Calculated properties

According to LDA, HgTe in F-43m (at 4 GPa) has a V/N of 31.3 Å3/atom. In the lab, HgTe (F-43m) at ambient pressure shows a volume of 33.50 Å³/atom (diffraction).
At the r²SCAN level, AcGaO3 in Pm-3m shows a ρ of 9.33 g/cc, an E_compound − E_competing phases of -43 meV per atom and a cohesive energy Ec of 5.94 eV/atom.
According to HSE06, tetragonal potassium dioxide in I4/mmm has an enthalpy of formation of -0.83 eV/atom. Experiment gives KO2 (I4/mmm) a formation enthalpy of -284.5 kJ/mol, or -0.9829 eV/atom (tetragonal, 298 K).
According to r2SCAN+rVV10, CdAlSbTe in Pmn21 has a V/N of 31.6 Å3/atom.
At the HSE06 level, MgAu2F8 in I-4 shows a calculated bandgap of 4.37 eV.
According to r2SCAN with HSE06 band edges, a F_S center in AgCuIn2S4 in I-42m has a donor level (+/0) above Ev of 1.07 eV and a donor level (+/0) below Ec of 0.01 eV.
At the PBEsol level, Al4PN3 in Pm-3m shows a me* of 0.26 m0.
At the r²SCAN level, Na4CdTeO6 in C2 shows a me* of 0.39 m0.
According to r²SCAN, the (01-12) surface of rhombohedral BiFeO3 in R3c has a γ_surf of 0.69 J m⁻².
At the PBEsol level, Mg6Rh2Pt in P-3m1 shows an elastic constant C33 of 157.7 GPa, an elastic constant C44 of 36.02 GPa, a Poisson's ratio (Hill) of 0.289, a longitudinal sound speed in the polycrystalline material of 4.818 km s⁻¹, a vt (polycrystal) of 2.626 km s⁻¹ and a Debye temperature ΘD from the average sound velocity of 342.3 K.
At the r²SCAN level, BiCuIrO6 in Pc shows a closest Ir–O contact distance of 1.89 Å, a closest Cu–O contact distance of 1.98 Å and a closest Bi–O contact distance of 2.10 Å.
According to r²SCAN, the (0001) Ag3MnSc3S8 surface in R-3m (outermost layer a half layer of Ag, subsurface 4 S, from the bulk band edges) has a surface ionization potential of 4.53 eV.
According to r2SCAN+rVV10, MgSb2Se4 in C2/m (remark: without LO-TO splitting) has a highest-frequency Γ mode without LO–TO splitting of 248 cm^-1.
At the r²SCAN level, AgPN2 in I-42d (evaluated at temperature T = 600 K) shows a cutoff frequency for 50% of the phonon heat transport of 65 cm^-1 and a cutoff frequency for 90% of the phonon heat transport of 439 cm^-1.
According to r2SCAN with HSE06 band edges, a Cr3Si/GaSb (001) stack (remark: this method failed a lab check: a barrier's change between two contacts on one III–V crystal; this method failed a lab check: a barrier's change between two nitrides or other such compounds on Si or Ge) has an Ec − EF at the interface of 0.132 eV and an EF − Ev at the interface of 0.405 eV.
According to r2SCAN+rVV10, PrPt5 in P6/mmm has an elongation of the equilibrium crystal habit of 1.1, a Wulff shape flatness of 1, a Wulff area fraction of the main facet family of 27 %, a weighted surface energy of the Wulff shape of 2.09 J m⁻², an energy of formation for a particle 5 nanometres in size of -0.461 eV/atom and a degree of sphericity of the equilibrium crystal habit of 0.98.